DFT results

Formula & Symmetry & Case & Theory & Result & measured \\
\hline
W2GeSi3 & P4mm & - & DFT-PBEsol & resistivity at 300 K 13.2 μΩ cm & - \\
α-Sn & Fd-3m & at 1.5 GPa & DFT-r2SCAN & volume 34.3 Å³ per atom & Sn (Fd-3m) at ambient pressure: volume 34.19 Å³/atom (diffraction) \\
lead hafnium oxide Pb2HfO4 & Fmm2 & - & r²SCAN with spin-orbit coupling & spin splitting at the valence edge in r2SCAN 11 meV; Rashba coefficient of the valence edge in r2SCAN 0.28 eV Å; share of the valence edge's spins on one axis in r2SCAN 74 %; spin splitting at the conduction edge in r2SCAN 108 meV; valley splitting of the valence edge in r2SCAN 0.000 meV & - \\
SnSe:Na (N_Na = 10^18.7 cm⁻³, T_growth = 520 °C, anion share = 1) & - & - & r²SCAN & log10 of the holes per cm³ 20.06; acceptor level 0.00104 eV; supersaturation -0.370 eV & - \\
GdNiSn & F-43m & - & DFT-r2SCAN & computed band gap 0.00 eV & - \\
zinc blende ZnS & - & at 4.5 GPa & r²SCAN+D3(BJ) & volume 18.2 Å³ per atom & ZnS (F-43m) at ambient pressure: volume 20.51 Å³/atom (diffraction) \\
ordered Hf0.25Ti0.75Se2 & I-42m & - & MACE-MPA-0 (machine-learned potential) & lowest optical phonon at the zone centre (negative if imaginary) -46.20 cm⁻¹ & - \\
Fe3GaC & R-3m & - & DFT-r2SCAN & density 7.34 g/cm³; energy above competing phases 134 meV/atom; cohesive energy 4.86 eV/atom; states at Fermi level 0.45 per eV per atom & - \\
CaBeAsF & P4/nmm & - & DFT-r2SCAN & density 3.83 g/cm³; energy above competing phases -14 meV/atom; cohesive energy 4.49 eV/atom & - \\
lead nickel fluoride PbNi2F6 & Fm-3m & - & DFT-PBE & largest atomic moment 1.54 μB; magnetisation 0.00 T; lead of parallel spins over the best other order -208 meV per magnetic atom & - \\
rhombohedral LaAlO3 & R-3c & at 4 GPa & PET-MAD-S 1.6 (machine-learned potential) & mean lattice thermal conductivity at 300 K 12.71 W/(m K); lattice thermal conductivity across the c axis at 300 K 12.26 W/(m K); lattice thermal conductivity along the c axis at 300 K 13.60 W/(m K); mean lattice thermal conductivity at 300 K with a single isotope of each element 12.72 W/(m K) & LaAlO3 (R-3c) at ambient pressure: thermal conductivity 11.5 W/(m K) (295 K, dc heated bar), thermal conductivity 0.32 W/(cm K) (single crystal, substrate at superconducting YBCO bolometer operating temperature) \\
titanium molybdenum carbide TiMo2C3 & P-3m1 & - & DFT-r2SCAN & energy of formation -0.29 eV per atom & - \\